InAgSe2 in R-3m, no. 166 by PET-OMAD-S (machine-learned potential) => lowest optical phonon frequency at Γ (imaginary shown as negative) 64.20 cm-1, coefficient of linear expansion at 300 K averaged over the three principal axes 19.73 10⁻⁶/K, Grüneisen constant γ at 300 K 2.175, C_p at 300 K 101.44 J/(mol K), absolute entropy at 298.15 K 181.48 J/(mol K) [measured: InAgSe2 (chalcopyrite, I-42d): linear thermal expansion coefficient -0.5 10⁻⁶/K (301 K, average over axes, X-ray powder diffraction)]
NiGeB2O6 in R-3, no. 148 by r2SCAN+U, quasi-harmonic to first order, at constant pressure => heat capacity at constant pressure at 300 K (r2SCAN+U) 150 J/(mol K)
BaPtSb in P-6m2 by r2SCAN with the coupling to phonons => electronic heat capacity coefficient γ_el (r2SCAN functional) 6.77 mJ/(mol K²) [measured: Sommerfeld coefficient 6.87 mJ/(mol K²) (by heat capacity, on single crystals)]
ordered GaSb0.5P0.5 in P-4m2, no. 115 by PET-OMAD-S (machine-learned potential) => coefficient of linear expansion at 300 K averaged over the three principal axes 5.811 10⁻⁶/K, Grüneisen constant γ at 300 K 0.670, C_p at 300 K 46.20 J/(mol K), absolute entropy at 298.15 K 65.76 J/(mol K)
orthorhombic BeSiN2, element: Be by r2SCAN, harmonic, at constant volume => C_V(298 K) from r2SCAN harmonic phonons 50.0 J/(mol K)
Na2Sn2O3 in I213, element: Na by a learned potential, harmonic, at constant volume, on a structure that the potential relaxed and DFT didn't => constant-volume heat capacity C_V at 298 K (MLIP, harmonic approximation) 154.0 J/(mol K)
InScYN3 in P3m1, no. 156 by PET-OMAD-S (machine-learned potential) => absolute entropy at 298.15 K 125.10 J/(mol K)
rock-salt RbCl in Fm-3m, at 0.5 GPa by PBEsol => C_p at 300 K 51.10 J/(mol K), absolute entropy at 298.15 K 93.20 J/(mol K) [measured: RbCl (Fm-3m) at ambient pressure: heat capacity 12.3 cal/(mol K) (298 K), standard entropy 95.9 J/(mol K) (298.15 K, evaluated compilation)]
LuIr2 in Fd-3m by PET-MAD, by thermodynamic integration => m.p. (universal ML force field) 2653 K, melting enthalpy ΔH_m from a foundation-model potential 121.8 kJ/mol, ΔV_fus/V from a universal MLIP 7.9 %
Pt2Cu2Zn in I4/mmm by a learned potential, harmonic, at constant volume, on a structure that the potential relaxed and DFT didn't => constant-volume heat capacity C_V at 298 K (MLIP, harmonic approximation) 118.5 J/(mol K)
anti-PbO-type CoS, double counting: fixed, kelvin: 600 by PBEsol+DMFT at 600 K with a fixed double counting => smaller of the magnetic-ion shares of the valence and conduction band edge states in DMFT, taken as 0 when no gap exists or a wide band sets it 0.0 %, electronic heat capacity coefficient by DMFT 9.6 mJ/(mol K²)
TaZrCN in P4/mmm, no. 123 by PET-OMAD-S (machine-learned potential) => lowest optical phonon frequency at Γ (imaginary shown as negative) 166.6 cm-1, coefficient of linear expansion at 300 K averaged over the three principal axes 5.734 10⁻⁶/K, linear thermal expansivity normal to the c-axis at 300 K 6.329 10⁻⁶/K, linear thermal expansivity along c at 300 K 4.546 10⁻⁶/K, Grüneisen constant γ at 300 K 1.668, C_p at 300 K 76.72 J/(mol K)
zircon-type LuPO4 in I41/amd, no. 141 by PET-OMAD-S (machine-learned potential) => absolute entropy at 298.15 K 110.94 J/(mol K) [measured: standard entropy 99.72 J/(mol K) (298.15 K, adiabatic calorimetry)]
delafossite CuAlO2 in R-3m, at 2 GPa by PET-OMAD-S (machine-learned potential) => lowest optical phonon frequency at Γ (imaginary shown as negative) 141.2 cm-1, coefficient of linear expansion at 300 K averaged over the three principal axes 6.401 10⁻⁶/K, linear thermal expansivity normal to the c-axis at 300 K 10.23 10⁻⁶/K, linear thermal expansivity along c at 300 K -1.256 10⁻⁶/K, Grüneisen constant γ at 300 K 1.157, C_p at 300 K 71.20 J/(mol K) [measured: CuAlO2 (delafossite, R-3m) at ambient pressure: linear thermal expansion coefficient 4.1 10⁻⁶/K (along c), linear thermal expansion coefficient 4.1 10⁻⁶/K (along c, 298 to 1273 K)]
TaSb2 in C2/m, no. 12 by PBEsol, quasi-harmonic to first order, at constant pressure => PBEsol specific heat at constant pressure at 300 K 72.9 J/(mol K)
Si2N2O in Cmc21, no. 36 by PBEsol => lowest optical phonon frequency at Γ (imaginary shown as negative) 175.5 cm-1, coefficient of linear expansion at 300 K averaged over the three principal axes 1.408 10⁻⁶/K, Grüneisen constant γ at 300 K 0.278, C_p at 300 K 69.65 J/(mol K), absolute entropy at 298.15 K 53.95 J/(mol K) [measured: linear thermal expansion coefficient 2.86 10⁻⁶/K (polycrystal, 100% dense, 293 to 473 K, differential dilatometry), standard entropy 44.26 J/(mol K) (sinoite, 298.15 K)]
ordered Cs0.75Rb0.25Br in Pm-3m, no. 221 by PET-OMAD-S (machine-learned potential) => coefficient of linear expansion at 300 K averaged over the three principal axes 39.26 10⁻⁶/K, Grüneisen constant γ at 300 K 1.613, C_p at 300 K 52.34 J/(mol K), absolute entropy at 298.15 K 116.52 J/(mol K)
Mg5Te3O12 in P3, no. 143 by a learned potential, harmonic, at constant volume, on a structure that the potential relaxed and DFT didn't => constant-volume heat capacity C_V at 298 K (MLIP, harmonic approximation) 362 J/(mol K)
VCo2O6 in P42/mnm, no. 136, double counting: following, kelvin: 600 by PBEsol+DMFT at 600 K => smaller of the magnetic-ion shares of the valence and conduction band edge states in DMFT, taken as 0 when no gap exists or a wide band sets it 0.0 %, electronic heat capacity coefficient by DMFT 24.3 mJ/(mol K²)
ScNi2Al3 in P6/mmm, element: Sc by r2SCAN, harmonic => upper edge divided by lower edge of the lowest-frequency gap in the r2SCAN phonon spectrum (set to 1 without a gap) 1, DFT-r2SCAN zero point energy 44.4 meV per atom, r2SCAN vibrational entropy at 298 K 151.2 J/(mol K), centroid of the Sc-projected phonon DOS calculated with r2SCAN 166 cm-1, mean force constant of Sc (r2SCAN) 80 N/m, one-dimensional root-mean-square displacement of scandium at 0 K from r2SCAN 0.0499 angstrom
VNaH4 in P4/mmm, no. 123 by PET-OMat, harmonic (on a structure that the potential relaxed and DFT didn't) => upper edge divided by lower edge of the lowest-frequency gap in the phonon spectrum computed with a machine-learning force field (1 without a gap) 1.58, vibrational zero-point energy calculated with a machine learning force field 136.9 meV per atom, MLIP vibrational entropy S_vib at 298 K 66.6 J/(mol K), constant-volume heat capacity C_V at 298 K (MLIP, harmonic approximation) 67.8 J/(mol K)
Cu2LiGe in Fm-3m, no. 225 by PBEsol => lowest optical phonon frequency at Γ (imaginary shown as negative) 127.2 cm-1, coefficient of linear expansion at 300 K averaged over the three principal axes 20.85 10⁻⁶/K, Grüneisen constant γ at 300 K 2.119, C_p at 300 K 94.52 J/(mol K), absolute entropy at 298.15 K 128.64 J/(mol K)
RuVSi in F-43m, no. 216 by PBEsol => lowest optical phonon frequency at Γ (imaginary shown as negative) 211.2 cm-1, coefficient of linear expansion at 300 K averaged over the three principal axes 6.458 10⁻⁶/K, Grüneisen constant γ at 300 K 1.493, C_p at 300 K 71.10 J/(mol K), absolute entropy at 298.15 K 84.78 J/(mol K)
CuLa2CsSe4 in Cmcm, no. 63, element: Cu by PBEsol, harmonic, at constant volume => harmonic lattice specific heat at 298 K computed with the PBEsol functional 193.6 J/(mol K)
MgCaSi2O6 in R-3, no. 148 by PET-OMAD-S (machine-learned potential) => lowest optical phonon frequency at Γ (imaginary shown as negative) 174.3 cm-1, coefficient of linear expansion at 300 K averaged over the three principal axes 12.27 10⁻⁶/K, linear thermal expansivity normal to the c-axis at 300 K 8.586 10⁻⁶/K, linear thermal expansivity along c at 300 K 19.65 10⁻⁶/K, Grüneisen constant γ at 300 K 2.012, C_p at 300 K 168.7 J/(mol K) [measured: MgCaSi2O6 (C2/c): linear thermal expansion coefficient 7.2 10⁻⁶/K (300 K, powder X-ray diffraction), linear thermal expansion coefficient 6.46 10⁻⁶/K (single crystal, along c, 297 to 1273 K, high-temperature single-crystal X-ray diffraction); MgCaSi2O6 (clinodiopside, C2/c): heat capacity 167 J/(mol K) (298 K, from fit to calorimetric data); MgCaSi2O6 (diopside, C2/c): Grüneisen parameter 0.9 (at normal volume (V/V0 = 1))]
Ga3Pt4Dy2 in Cmce, no. 64 by r2SCAN, harmonic => upper edge divided by lower edge of the lowest-frequency gap in the r2SCAN phonon spectrum (set to 1 without a gap) 1.15, DFT-r2SCAN zero point energy 22.4 meV per atom, r2SCAN vibrational entropy at 298 K 376.2 J/(mol K)
Heusler ZrAu2In in Fm-3m by PET-OMAD-S (machine-learned potential) => lowest optical phonon frequency at Γ (imaginary shown as negative) 82.63 cm-1, coefficient of linear expansion at 300 K averaged over the three principal axes 14.26 10⁻⁶/K, Grüneisen constant γ at 300 K 2.570, C_p at 300 K 100.88 J/(mol K), absolute entropy at 298.15 K 191.08 J/(mol K)
CdKAs in P4/nmm, no. 129 by PBEsol => lowest optical phonon frequency at Γ (imaginary shown as negative) 63.58 cm-1, coefficient of linear expansion at 300 K averaged over the three principal axes 22.43 10⁻⁶/K, linear thermal expansivity normal to the c-axis at 300 K 22.01 10⁻⁶/K, linear thermal expansivity along c at 300 K 23.28 10⁻⁶/K, Grüneisen constant γ at 300 K 1.308, C_p at 300 K 74.82 J/(mol K)
monoclinic NbLaO4, pressurized to 8 GPa by PET-OMAD-S (machine-learned potential) => lowest optical phonon frequency at Γ (imaginary shown as negative) 97.18 cm-1, coefficient of linear expansion at 300 K averaged over the three principal axes 6.784 10⁻⁶/K, Grüneisen constant γ at 300 K 1.245, C_p at 300 K 118.62 J/(mol K), absolute entropy at 298.15 K 129.66 J/(mol K) [measured: NbLaO4 (monoclinic fergusonite-type, C2/c) at ambient pressure: linear thermal expansion coefficient 17.3 10⁻⁶/K (average below the monoclinic-tetragonal transition)]
AuRhMg2 in P4/mmm, no. 123 by PBEsol => coefficient of linear expansion at 300 K averaged over the three principal axes 13.54 10⁻⁶/K, Grüneisen constant γ at 300 K 1.905, C_p at 300 K 95.08 J/(mol K), absolute entropy at 298.15 K 130.60 J/(mol K)
ordered Ba0.75Sr0.25Sn0.75Si0.25 in Amm2, no. 38 by r2SCAN, harmonic => upper edge divided by lower edge of the lowest-frequency gap in the r2SCAN phonon spectrum (set to 1 without a gap) 1.05, DFT-r2SCAN zero point energy 18.5 meV per atom, r2SCAN vibrational entropy at 298 K 92.2 J/(mol K)
Al4Sr in I4/mmm, no. 139 by PBEsol => lowest optical phonon frequency at Γ (imaginary shown as negative) 67.89 cm-1, coefficient of linear expansion at 300 K averaged over the three principal axes 15.12 10⁻⁶/K, Grüneisen constant γ at 300 K 1.478, C_p at 300 K 117.10 J/(mol K), absolute entropy at 298.15 K 151.30 J/(mol K)